| compound | space group | system | theory | remark | result | observed |
|---|---|---|---|---|---|---|
| sinoite (Si<sub>2</sub>N<sub>2</sub>O) | - | H-H pair (H<sub>i</sub>–H<sub>i</sub>) | DFT-HSE06 | the host may rearrange around H_i–H_i(-2); shallow levels aren't counted | lowest stable charge -2 e | - |
| Li4TeS3 | P1 | - | r2SCAN+D3(BJ)-ATM | doubtful: it includes the strain energy of another functional's geometry | energy of mixing from LiS and LiTe in the P-1 structure 29.81 meV/atom | - |
| tetragonal YAg<sub>2</sub>Si<sub>2</sub> | I4/mmm | - | DFT-r2SCAN | - | reflectance (450 nm) 45 %; reflectance (550 nm) 46 %; reflectance (633 nm) 49 %; reflectance (650 nm) 50 % | - |
| rhombohedral Co<sub>3</sub>MnO<sub>8</sub> | R-3m | - | r2SCAN+U+rVV10 | - | field gradient Vzz (Co) 13.0 ×10²¹ V/m²; field gradient's asymmetry (Co) 0.41; quadrupole coupling size (Co) 132 MHz; highest NQR line (Co) 27.8 MHz; field gradient Vzz (Mn) 2.39 ×10²¹ V/m²; field gradient's asymmetry (Mn) 0.27 | - |
| Hf<sub>2</sub>PbC MAX phase | - | under biaxial strain of -1.5% in the (0001) plane | DFT-HSE06 | - | calculated band gap 0.00 eV | - |
| Sb4SiTe7 | P-3m1 | (0001) surface, ending in Te over Sb, Te and Sb, from the bulk band edges | DFT-HSE06 | - | surface ionization energy 4.59 eV | - |
| Mg4LaAl3 | P4/mmm | on the lattice of Mg4LaGa3 | DFT-PBEsol | - | bulk modulus 64 GPa | - |
| tetragonal Li<sub>2</sub>HgSnSe<sub>4</sub> | I-42m | - | r2SCAN+rVV10 | - | magnetic moment 0.00 μB per atom | - |
| Li6CrF12 | R-3 | - | DFT-r2SCAN | - | energy above hull 68 meV/atom; cohesive energy 3.96 eV/atom; density 2.83 g/cm³ | - |
| monoclinic Tl<sub>2</sub>CaPbBr<sub>6</sub> | P2<sub>1</sub>/c | - | r2SCAN+rVV10 | - | nearest neighbours (Ca–Br) 2.87 Å; nearest neighbours (Pb–Br) 3.00 Å; nearest neighbours (Tl–Br) 3.23 Å | - |
| TiNbO4 | P-1 | - | r2SCAN+U | - | mean Bader charge (Ti) 2.12 e; mean Bader charge (Nb) 2.87 e; mean Bader charge (O) -1.25 e | - |
| monoclinic La<sub>4</sub>RuPt | C2/c | - | DFT-r2SCAN | - | interband ε2 (3 eV) 13; interband ε2 (5 eV) 8.3 | - |
| orthorhombic HgP<sub>2</sub> | Pna2<sub>1</sub> | O at the P position (OP), at (0.01, 0.73, 0.15), Wyckoff 4a | r2SCAN with HSE06 band edges | - | transition level above valence band (+1/-1) 1.07 eV; transition level below conduction band (+1/-1) 0.85 eV | - |
| rhombohedral Mg<sub>2</sub>SbN | R-3m | - | optB86b-vdW | - | calculated band gap 0.00 eV | - |
| monoclinic La<sub>3</sub>Ga<sub>4</sub>AmO<sub>12</sub> | Pm | - | DFT-r2SCAN | - | site moments (Am) 5.47 μB | - |
| monoclinic GaTe | - | at 300 kelvin | r2SCAN+rVV10 | - | lattice thermal conductivity 5.4 W/(m K); isotopically pure lattice thermal conductivity 5.5 W/(m K); lattice thermal conductivity in 100 nm grains 2.9 W/(m K); lattice thermal diffusivity 4.1 mm²/s; isochoric heat capacity 1.30 MJ/(m³ K); heat capacity weighted anharmonic linewidth percent of frequency 0.81 | thermal conductivity 8 W/(m K) (single crystal, 300 K, laser flash) |